Simulation summary

yttria (R-3), nonmagnetic calculation | r2SCAN+U | volume: 15.0 Å^3/atom; vs experiment: Y2O3 (Ia-3): volume = 14.87 Å³/atom (diffraction)
aluminum tantalate (I41md), point defect Al_i | r2SCAN with HSE06 band edges (remark: further charges may be stable) | no. of unpaired electrons for defect charge +3: 0.00 | no. of unpaired electrons for defect charge +2: 1
NaNbS2 (0001) (P63/mmc), terminated by a half-occupied layer of Na, with S beneath | DFT (r2SCAN) (remark: The ionisation energy lies outside the usual range, so it may be wrong) | energy of the lowest unoccupied surface state below the CBM: 0.78 eV | direction-averaged surface stress (tensile positive): 0.3 N/m
CaMoSbO6 (C2/c), temperature: 300 K | r2SCAN+U | phonon frequency at which cumulative κ_lat reaches 50% of the total: 63 cm^-1 | phonon frequency at which cumulative κ_lat reaches 90% of the total: 213 cm^-1
ScHfFeCu (P4mm) | DFT (r2SCAN) | Sc 3d PDOS at EF (states/eV/Sc atom): 0.67 | Hf 5d PDOS at EF (states/eV/Hf atom): 0.63 | Fe 3d PDOS at EF (states/eV/Fe atom): 0.64 | Cu 3d PDOS at EF (states/eV/Cu atom): 0.14
ZrRh3 (110) [Pm-3m]/ScAl3N4 (010) [Cm] [wurtzite (11-20)] | r2SCAN+rVV10 with HSE06 band edges (remark: this method failed a lab check: a barrier's change between two metals on one substrate) | electron Schottky barrier: 2.57 eV | hole Schottky barrier: 2.47 eV
Li2AgGeF8 (Cmmm) | DFT (r2SCAN) | zz component of the Ge electric-field-gradient tensor in its principal axis system: -3.66 ×10²¹ V/m² | Ge quadrupolar asymmetry parameter ηQ: 0.18 | magnitude of CQ(Ge): 17.3 MHz | highest NQR transition frequency for Ge: 2.88 MHz
KCaP3O9 (P-6c2), p-type conduction | r2SCAN + spin-orbit coupling | S (900 K, doping 1e+18 cm⁻³): 796 μV K⁻¹ | S (900 K, doping 1e+19 cm⁻³): 598 μV K⁻¹ | S (900 K, doping 1e+20 cm⁻³): 399 μV K⁻¹ | S (900 K, doping 1e+21 cm⁻³): 199 μV K⁻¹
Tl5Cd8Te5F11 (P-4m2), carriers: holes | hybrid DFT (HSE06) | mh* in the lightest direction (HSE06): 0.69 m₀ | assured DOS mass md* for holes from HSE06: 1.42 m₀ | HSE06 hole complexity factor: 3.7 | assured p-type complexity factor at the HSE06 level: 0.5 | minimum same-k energy spacing between the topmost valence band and the next near the valence band maximum in HSE06: 0.05 eV
NbMo4Cr (P4/mmm) | DFT (r2SCAN) | nearest-neighbour Mo–Cr distance: 2.68 Å | Mo–Mo nearest-neighbor distance: 2.70 Å | nearest-neighbour Nb–Mo distance: 2.77 Å
Ba7Ca2 (P-31m) | DFT (r2SCAN) | nearest-neighbour Ba–Ca distance: 4.32 Å | Ba–Ba nearest-neighbor distance: 4.35 Å
Mg3Ir2Cu (Cmmm) | hybrid DFT (HSE06) | frequency of the lowest Γ-point optical mode (negative values denote imaginary frequencies): 70.29 cm^-1